Calculated properties

Within r²SCAN+rVV10, the cesium copper plutonium bromide Cs2CuPuBr6 (C2/m) is found to have an effective mass of electrons of 13.00 mₑ. Within r2SCAN, RbLiF2 (C2/c) is found to have an elastic constant C44 of 13.4 GPa, an elastic constant C55 of 18.7 GPa, an elastic constant C66 of 9.8 GPa, an elastic constant C15 of -5.5 GPa, an elastic constant C25 of 2.5 GPa and an elastic constant C35 of -2.7 GPa. Within HSE06, ordered Mg0.2Hg0.4Zn0.4Te (R3m) (ordered R3m structure with 29% unlike-atom pairs) is found to have a calculated energy band gap of 0.88 eV. GePtSi2Sr (I4mm) was studied in r2SCAN, where its calculated energy band gap equals 0.00 eV. melt-quenched amorphous Al0.55La0.23Mg0.22O1.249N0.094 was studied in r²SCAN+rVV10 (remark: a learned potential made the glass; this method failed its lab check; its conductivities tend to be low), where its k_AF (T = 300 K) equals 0.992 W m-1 K-1 and its D_th at room temperature equals 0.433 mm²/s. Mg2Rh2Ge (Immm) was studied in r2SCAN, where its spectral extent of optical hyperbolicity equals 0.00 eV and its ⟨ε_2^inter⟩ (800–2500 nm) equals 12. Within r²SCAN+rVV10, La4GaNTe (Cmcm) is found to have a 5d-projected local density of states at the Fermi level per eV per lanthanum atom of 0.85, a 4f-projected local density of states at the Fermi level per eV per lanthanum atom of 0.12, a 4s-projected local density of states at the Fermi level per eV per gallium atom of 0.021, a 4p-projected local density of states at the Fermi level per eV per gallium atom of 0.53, a 2p-projected local density of states at the Fermi level per eV per nitrogen atom of 0.090 and a 5s-projected local density of states at the Fermi level per eV per tellurium atom of 0.008. Within r2SCAN, intermetallic NiAu6Zn3 (P21/m) is found to have a N(E_F) including spin-orbit coupling of 0.36 per eV per atom. Within r²SCAN+rVV10, B2H4Li2O8 (P21/c) (remark: without LO-TO splitting) is found to have a highest optical phonon frequency at Γ of 3589 1/cm. Sc5Zn2Te (I4/mcm) was studied in r2SCAN, where its elastic constant C11 equals 131 GPa, its elastic constant C12 equals 33.0 GPa, its elastic constant C13 equals 51.7 GPa, its elastic constant C33 equals 112 GPa, its elastic constant C44 equals 53.1 GPa and its elastic constant C66 equals 41.5 GPa. Within r2SCAN, FO2SbSr (P21/m) is found to have an E_above_hull of 59 meV atom⁻¹, a cohesive energy of the solid of 4.80 eV atom⁻¹, a density of 4.58 g cm⁻³ and a DFT+SOC formation energy of -2.618 eV atom⁻¹. A complex of Sr at the Hf position and Sn at the Hf position in monoclinic HfO2 (P21/c) was studied in r2SCAN (remark: some electrons of Sn_Hf–Sr_Hf(-4) may be the host's own), where its (2-/4-) CTL above the VBM equals 4.19 eV. The (110) facet of intermetallic MgNbPt2 (P4/mmm) (4.0 Å slab) was studied in HSE06 (remark: doubtful: it includes the strain energy of another functional's geometry), where its surface energy σ equals 2.02 J/m2. CaSc2Se6Si (P-1) was studied in r²SCAN+rVV10, where its formation energy per atom equals -1.55 eV atom⁻¹. the barium silver arsenide Ba6AgAs (P-31c) was studied in r2SCAN, where its electric field gradient V_zz at Ba equals -13.4 ×10²¹ V/m², its magnitude of C_Q(Ba) equals 76.2 MHz and its highest-frequency Ba NQR line equals 38.3 MHz. Within r2SCAN, the neutral Hf vacancy in ordered Hf0.75Zr0.25O2 (P-1) (2i site at (0.22, 0.21, 0.48), Hf-rich conditions) is found to have a change in net magnetisation of 0.0 μB. Ba2CrWO6 (I4/mmm) was studied in r²SCAN+U, where its elastic constant C11 equals 277 GPa, its elastic constant C12 equals 89.5 GPa, its elastic constant C13 equals 82.6 GPa, its elastic constant C33 equals 143 GPa, its elastic constant C44 equals 63.1 GPa and its elastic constant C66 equals 88.1 GPa. Within r2SCAN, the zirconium niobium oxide ZrNb3O6 (R-3) is found to have an E_above_hull of 0.0 meV atom⁻¹, a cohesive energy of the solid of 7.08 eV atom⁻¹ and a density of 5.50 g cm⁻³. the silver zinc iridium fluoride AgZnIrF6 (P-31c) was studied in r2SCAN, where its G-modulus equals 14.6 GPa, its Young's modulus equals 40.2 GPa, its Poisson's ratio equals 0.38, its density equals 6.19 g cm⁻³, its bulk modulus of elasticity equals 47.1 GPa and its universal anisotropy equals 1.1. Pb3TeO4I2 (Amm2) was studied in SevenNet-0 (machine-learned potential), where its lowest optical-branch frequency at the BZ center (negative for an imaginary mode) equals 37.81 1/cm. intermetallic Ir3Au (R-3m) ((0001) plane strained biaxially by +2%) was studied in LDA, where its atomic volume equals 14.9 Å³ per atom. BaCrO6Se (C2) was studied in r2SCAN, where its highest spin magnetic moment among all atomic sites equals 2.000 μB. β-Na3S4Sb was studied in r2SCAN, where its density of states effective mass for electrons equals 0.99 mₑ, its N_C (300 K) equals 2.5e+19 cm^-3, its energy separation between the two lowest conduction bands equals 1.84 eV, its effective mass (holes) equals 1.6 mₑ, its m_dh* equals 3.1 mₑ and its valence-band effective DOS at room temperature equals 1.3e+20 cm^-3. the silver zirconium fluoride AgZrF6 (P-1) was studied in HSE06, where its calculated energy band gap equals 2.95 eV. CNRb (Pmmn) (in the unit cell of KCN) was studied in PBEsol, where its lowest optical-branch frequency at the BZ center (negative for an imaginary mode) equals 19.65 1/cm, its average electronic part of the relative permittivity equals 2.282 and its static refractive index n(0) averaged over directions equals 1.511. the lanthanum copper indium sulfide La2CuInS5 (Cmc21) was studied in r2SCAN, where its average Bader charge of La equals 1.91 e, its average Bader charge of Cu equals 0.49 e, its average Bader charge of In equals 1.41 e and its average Bader charge of S equals -1.14 e. Within r²SCAN+rVV10, HfNi4Li (F-43m) is found to have a formation energy per atom of -0.31 eV atom⁻¹. Within r2SCAN, zircon-type O4SiZr ((110) plane strained biaxially by +3%) (remark: without LO-TO splitting) is found to have a highest optical phonon frequency at Γ of 966 1/cm. Measurements on unstrained O4SiZr (zircon, tetragonal, I41/amd) find a highest zone-centre phonon of 1008 cm⁻¹ (Raman spectroscopy). Within PBEsol, the uranium silicide U3Si (Pm-3m) is found to have an average DOS within approximately ±0.2 eV of the Fermi level of 2.010 states/eV per atom, a mean magnitude of the group velocity on the Fermi surface of 1.770 10⁵ m/s and a ΔE (vs. Fmmm phase) of 31.24 meV atom⁻¹. The (11-20) surface of Ag6Al (R-3) (11.3 Å film) was studied in HSE06, where its calculated energy band gap equals 0.00 eV. Ba3OTe2 (Pnma) was studied in HSE06, where its calculated energy band gap equals 2.46 eV. the hafnium titanium gold carbide Hf2TiAuC (P4/mmm) was studied in r2SCAN, where its η_Q(Hf) equals 0.01, its electric field gradient V_zz at Ti equals -13.7 ×10²¹ V/m² and its η_Q(Ti) equals 0.00.